Sc2Ru3Ga2 (C2/m) was studied in r2SCAN, where its calculated band gap Eg equals 0.00 eV.

Within r2SCAN with HSE06 band edges, bismuth-site tin in BiLaBa2O6 (C2/m, No. 12) is found to have a PL FWHM (300 K, electron capture, initial charge 0) of 0.64 eV.

MgRh2NiC (P4/mmm) (-1.6% biaxial strain in the (110) plane) was studied in PBEsol, where its softest optical mode frequency at q = 0 (negative if unstable) equals 92.64 cm-1.

When CrCa2N3 (P-1) is measured, the volume is 13.78 Å³/atom (173 K, diffraction). CrCa2N3 (P-1, No. 2) was studied in r2SCAN, where its mean atomic volume equals 13.6 Å³ per atom.

a Ta3SiTe6(010) slab (Pnma, No. 62) (terminated by 3 Te over Ta3Si) was studied in r2SCAN+rVV10, where its outward displacement of the outermost Te atoms relative to the slab centre equals 0.00 Å.

Mn2O5P (C2/c, No. 15) was studied in r2SCAN+U, where its energy offset ΔE to the next same-spin valence band equals 0.25 eV.

Within r2SCAN with HSE06 band edges, germanium-site aluminum in orthorhombic barium germanate is found to have an unpaired electron number in the q = +1 state of 0.00, an unpaired electron number in the q = 0 state of 1 and an unpaired electron number in the q = -1 state of 0.00.

AgRhMg4La2 (Amm2, No. 38) was studied in r2SCAN, where its unscreened plasma frequency equals 3.0 eV, its vF,rms equals 0.40 ×10⁶ m/s, its D(EF) including both spins equals 0.52 per eV per atom, its electron–phonon mass-enhancement parameter λ equals 0.36, its transport EPC parameter equals 0.37 and its phonon energy ħω where cumulative λtr(ω) reaches λtr/2 equals 9.1 meV.

Within r2SCAN, CuZr4 (C2/m, No. 12) is found to have a ⟨d⟩ from the Cu site to its 12 NNs of 3.049 Å.

KInSe2O6 (Pnma, No. 62) (at 300 K) was studied in r2SCAN, where its third-order force as a percentage of the second-order force for classical thermal displacements equals 17, its four-phonon percentage of the total scattering rate of heat-carrying phonons equals 20 and its tunnelling contribution as a percentage of thermal conductivity equals 23.

Within r2SCAN, Zn2HgRb3F9 (P-3m1, No. 164) is found to have a m*_DOS (electrons) of 0.51 m_e, a Nc at 300 K of 9.2e+18 cm⁻³, an energy separation between the two lowest conduction bands of 3.52 eV, an effective mass of a hole (m*h) of 1.2 m_e, a hole DOS mass mdh of 7.5 m_e and a Nv at 300 K of 5.2e+20 cm⁻³.

Pd5Te (Cmmm, No. 65) was studied in r2SCAN, where its bulk resistivity times mean free path along the axis where the product is largest equals 17.5 ×10⁻¹⁶ Ω m².

Within r2SCAN with HSE06 band edges, a native germanium interstitial in alpha-cristobalite germanium dioxide (P41212, No. 92) (remark: further charges may be stable) is found to have a zero-phonon energy for hole capture at a centre of charge 0 of 3.70 eV, a relaxation energy for hole capture in charge state 0 of 1.34 eV, a ⟨ħω⟩ (h⁺ capture, initial q = 0) of 46 meV, a classical hole capture barrier (q = 0) of 1.04 eV, a PL band maximum ħω_max for radiative capture of a VBM hole in charge state 0 of 2.36 eV and a free-to-bound emission linewidth at 300 K (hole capture in charge state 0) of 0.69 eV.

Within r2SCAN, Ga4Ag4Cu (I4/mmm, No. 139) is found to have a Ga 4p orbital occupancy per atom of 2.3 and a band center ε_4p − EF of occupied Ga states of -4.09 eV.

the AgInTe2 (110)/c-BN (110) heterojunction was studied in r2SCAN+rVV10 with HSE06 band edges, where its Ev(AgInTe2) - Ev(BN) equals 2.50 eV and its Ec(AgInTe2) - Ec(BN) equals -2.50 eV.

C8H6CdClN3O3S (P21) was studied in HSE06, where its high-frequency dielectric constant equals 2.86, its optical refractive index equals 1.69, its optical birefringence equals 0.200, its reflectivity below the band gap equals 0.066 and its electronic polarisability equals 23.7 Å³ per formula unit.